Crystal, Space group, Case, Functional, Remark, Result, measured
HfRhPtPd, Pmmm, -, rSCAN, -, "near-Fermi-level density of states (DOS, window half-width ≈ 0.2 eV) 0.735 states/eV per atom; average Fermi velocity 3.424 10⁵ m/s", -
PrCuO2, R-3m, -, HSE06 hybrid DFT, -, high-frequency dielectric constant 4.06; optical refractive index 2.02; birefringence magnitude 0.132; reflectance R (hν < Eg) 0.114; electronic part of the polarisability (αel) 8.54 Å³ per formula unit, -
Sr2Pd2Bi, Immm, -, r2SCAN meta-GGA, -, bulk elastic modulus 57 GPa, -
Sr2MgRhO6, I4/m, -, r2SCAN meta-GGA, -, ⟨q_Bader⟩(Sr) 1.64 e; ⟨q_Bader⟩(Mg) 1.76 e; ⟨q_Bader⟩(Rh) 2.01 e; ⟨q_Bader⟩(O) -1.17 e, -
VMoF6, R-3, -, r2SCAN meta-GGA, -, lowest zone-centre optic mode frequency (negative when imaginary) 127.6 cm^-1, -
VOF3, P21/c, -, r²SCAN and r²SCAN+rVV10, -, high-frequency dielectric constant 2.62; ε0 − ε∞ 2.18; optical refractive index 1.62; birefringence magnitude 0.048; reflectance R (hν < Eg) 0.056; electronic part of the polarisability (αel) 5.29 Å³ per formula unit, -
RbAu2PSe4, I222, -, r²SCAN-L, -, cell volume per atom 29.7 Å³/atom, -
La4TeSeS2, P2/m, -, r²SCAN+rVV10, -, interband part of Im ε(ω) at a photon energy of 3 eV 3.3; interband part of Im ε(ω) at a photon energy of 5 eV 7.1, -
Sr6Sn2Si, P-62m, -, r2SCAN meta-GGA, -, Sr 4d PDOS at EF (states/eV/Sr atom) 0.011; Sn 5s PDOS at EF (states/eV/Sn atom) 0.00; Sn 5p PDOS at EF (states/eV/Sn atom) 0.027; Si 3p PDOS at EF (states/eV/Si atom) 0.007, -
fcc Cu(111) on an orthorhombic BaB2Se6(001) substrate, -, -, r²SCAN+rVV10 with HSE06 band edges, this method failed a lab check: a barrier's change between two metals on one substrate, Ec − EF at the interface 0.950 eV; EF − Ev at the interface 1.64 eV, -
LaPN2, C2/c, temperature: 300 K, r2SCAN meta-GGA, -, median mean free path of heat carriers 27 nm; median phonon group velocity (heat-carrying modes) 2.5 km/s; median phonon lifetime (heat-carrying modes) 8.9 ps, -
MgAl2Si6O16, P1, n-type carriers, HSE06+SOC, -, maximum PF/τ at 300 K 3.0 ×10¹⁰ W/(m K² s); maximum PF/τ at 600 K 8.4 ×10¹⁰ W/(m K² s); maximum PF/τ at 900 K 15 ×10¹⁰ W/(m K² s), -
Ag2Sc2USe6, C2/m, -, r²SCAN+rVV10, -, U spin moment magnitude (with SOC) 1.86 Bohr magnetons, -
CrF5, C2/c, -, r²SCAN+U+rVV10, -, formation energy from the elements -2.23 eV atom⁻¹, "CrF5 (Pbcm): formation enthalpy -2.149 eV per atom (at 298 K, from gas-phase and heterogeneous equilibria)"
WSi2P4, P63/mmc, -, r²SCAN+rVV10, -, average surface energy of the equilibrium crystal shape 0.40 J m-2; Wulff area ratio A_{hkl}/A_total for the dominant form 83 %; Wulff shape flatness 8.91; elongation of the equilibrium morphology 1; sphericity Ψ of the equilibrium particle shape 0.47, -
BiAlSCl4, I-4, -, r²SCAN+rVV10, -, in-plane electron effective mass m*ab 2.2 m₀; conduction-band effective mass along c 15 m₀, -
CaGdCuSeS2, Cmcm, -, r2SCAN meta-GGA, -, electron effective mass along the a axis 0.36 m₀; me*[010] 1.8 m₀; conduction-band effective mass along c 3.2 m₀, -
C14H16N2S4, C2/c, -, HSE06 hybrid DFT, -, calculated band gap Eg 4.39 eV, -
CsU(PO4)2, C2/m, -, r²SCAN+U shifted to the HSE06 gap, -, refractive index at 589 nm in a direction 26° from the a axis 1.69; refractive index along the b axis at 589 nm 1.70; RI at 589 nm (23° from the c axis) 1.71, -
Li8TaNb7O24, R3, "Li_Ta, under the most favorable growth conditions for the defect", r²SCAN with HSE06 band edges, -, energy of formation for net charge -4 with the electron chemical potential at the VBM 13.47 eV, -
MgSnSi2Sb4, I-4, -, DFT (PBEsol), -, "near-Fermi-level density of states (DOS, window half-width ≈ 0.2 eV) 0.252 states/eV per atom", -
perovskite LuCrO3, -, -, r²SCAN+U and HSE06, -, wavenumber of the most intense infrared band 487 cm^-1; intensity of the strongest IR band 596 km/mol; total intensity of the IR-active modes 4239 km/mol; highest polar longitudinal optical phonon frequency 735 cm^-1, -
YbRh2Ge2, I4/mmm, -, r2SCAN meta-GGA, -, number of electrons in occupied 4s states per Ge atom 1.3; occupied Ge 4s band center relative to the Fermi level -9.61 eV; number of electrons in occupied 4p states per Ge atom 2.7; occupied Ge 4p band center relative to the Fermi level -3.90 eV, -
C2H12Cl2N8O10Sr, P-1, -, r²SCAN+rVV10, -, shear modulus 8.0 GPa; modulus of elasticity 21.4 GPa; Poisson's coefficient ν 0.34; mass density 2.17 g/cm³; bulk modulus under hydrostatic loading 21.6 GPa; elastic anisotropy (universal index) 0.83, -
Mn2FeSbO6, P21/c, at 600 K, r²SCAN+U, -, frequency at which the normalised accumulated lattice thermal conductivity for 100 nm crystallites reaches 50% 77 cm^-1; frequency at which the normalised accumulated lattice thermal conductivity for 100 nm crystallites reaches 90% 309 cm^-1, -
La3Cu2In7, R-3m, -, r2SCAN meta-GGA, -, DOS(EF) 0.45 per eV per atom, -
In8N5As3, P3m1, "neutral Vac_N (site 1 of 5), supercell size: 48 atoms", r2SCAN meta-GGA, -, "near-Fermi-level density of states (DOS, window half-width ≈ 0.4 eV) 0.138 states/eV per atom", -
Hg4CdTe5, P3m1, "(10-11) surface, ending in Hg over Hg, Te, Te, Hg, Hg, Te, Te, Hg and Cd", r²SCAN+rVV10, -, vacuum work function 4.19 eV, -
ZrTaAs, I4/mmm, -, r2SCAN meta-GGA, -, EFG tensor eigenvalue Vzz for Zr -9.15 ×10²¹ V/m²; EFG asymmetry parameter η at the Zr site 0.00; magnitude of CQ(Zr) 38.9 MHz; highest NQR transition frequency for Zr 11.7 MHz; EFG tensor eigenvalue Vzz for Ta -25.8 ×10²¹ V/m²; EFG asymmetry parameter η at the Ta site 0.20, -
Ti3Ta2B6, Cmmm, -, r2SCAN meta-GGA, -, C44 232 GPa; C55 264 GPa; C66 235 GPa, -
Ba2GeO2S2, P2_1/m, n-type carriers, r²SCAN+SOC, -, maximum PF/τ at 300 K 4.1 ×10¹⁰ W/(m K² s); maximum PF/τ at 600 K 15 ×10¹⁰ W/(m K² s); maximum PF/τ at 900 K 29 ×10¹⁰ W/(m K² s), -
Nb4CoP, P4/mcc, -, r2SCAN meta-GGA, -, reflectivity for light of wavelength 450 nm 57 %; reflectivity for light of wavelength 550 nm 61 %; reflectivity for light of wavelength 633 nm 60 %; reflectivity for light of wavelength 650 nm 61 %, -